{"compound": "KBaVO4", "space_group": "P-3m1", "method": "r2SCAN meta-GGA", "volume [Å³/atom]": 17.9, "measured": "KBaVO4 (Pnma): volume 17.08 Å³/atom (diffraction)"}
{"compound": "Ta3Nb2Ru5", "space_group": "P4/mmm", "method": "PET-MAD-S 1.6 (machine-learned potential)", "remark": "doubtful: it relaxed to a cell whose proportions differ from the given one's by over 8%", "lowest zone-centre optic mode frequency (negative when imaginary) [cm-1]": 44.20}
{"compound": "NaCl-type InAs", "method": "r2SCAN meta-GGA", "resistivity ρ at 300 K [micro-ohm cm]": 34.7}
{"compound": "ZrNBr", "space_group": "Pmmn", "method": "optB86b-vdW", "computed direct gap E_g^dir [eV]": 1.80}
{"compound": "zinc-blende GaAs", "space_group": "F-43m", "system": "-1.5% uniaxial strain along [110]", "method": "PET-OMat-S (machine-learned potential)", "volume [Å³/atom]": 23.6, "measured": "unstrained GaAs (F-43m): volume 22.59 Å³/atom (diffraction)"}
{"compound": "Ti3ZrSr4O12", "space_group": "No. 47", "system": "biaxially strained by -0.5% in the (010) plane", "method": "r2SCAN meta-GGA", "longest Zr bond length in the first coordination shell [Å]": 2.073, "out-of-plane strain normal to (010) [%]": 0.324}
{"compound": "Cr2Mn2NiSe6", "space_group": "No. 163", "method": "r2SCAN meta-GGA", "formation enthalpy [eV per atom]": -0.77}
{"compound": "PtVSSe3", "space_group": "No. 156", "method": "PBE+D3(BJ)", "formation enthalpy [eV per atom]": -0.53}